First-principles data

We ran HSE06 hybrid DFT on Br₂ILi₃ in No. 9 and found that its calculated smallest direct band-gap energy Eg,dir is 5.55 eV, its bandgap calculated with spin–orbit coupling (SOC) is 5.31 eV and its calculated spin-orbit-corrected direct band-gap energy is 5.31 eV.
When Gd2O3 (C2/m) is measured, the optical gap is 5.1 eV (roughly, at an unstated temperature, by electron energy-loss spectroscopy, on a thinned polycrystal). We ran HSE06 hybrid DFT on Gd₂O₃ in No. 167 and found that its calculated smallest direct band-gap energy Eg,dir is 5.81 eV.
We ran HSE06 hybrid DFT on CaCrLaO₆W in No. 7 and found that its calculated smallest direct band-gap energy Eg,dir is 1.37 eV.
We ran HSE06 hybrid DFT on Pb₃SnTe₄ in No. 221 and found that its calculated smallest direct band-gap energy Eg,dir is 0.36 eV and its bandgap calculated with spin–orbit coupling (SOC) is 0.00 eV.
When TlCd3O(OH)4F3 in P1 is calculated with HSE06 hybrid DFT, the calculated smallest direct band-gap energy Eg,dir is 2.70 eV and the bandgap calculated with spin–orbit coupling (SOC) is 2.70 eV.
We ran HSE06 hybrid DFT on Cl₇K₃Mg₂ in No. 139 and found that its calculated smallest direct band-gap energy Eg,dir is 6.58 eV.
We ran GW (G0W0@r²SCAN) on HgMg₂Te₃ in No. 9 and found that its calculated smallest direct band-gap energy Eg,dir is 2.51 eV, its Z_VBM is 0.77, its quasiparticle residue at the bottom of the conduction band is 0.79, its bandgap calculated with spin–orbit coupling (SOC) is 2.27 eV and its calculated spin-orbit-corrected direct band-gap energy is 2.27 eV.
When Ca₂F₈Rh in No. 12 is calculated with HSE06 hybrid DFT, the calculated smallest direct band-gap energy Eg,dir is 2.28 eV.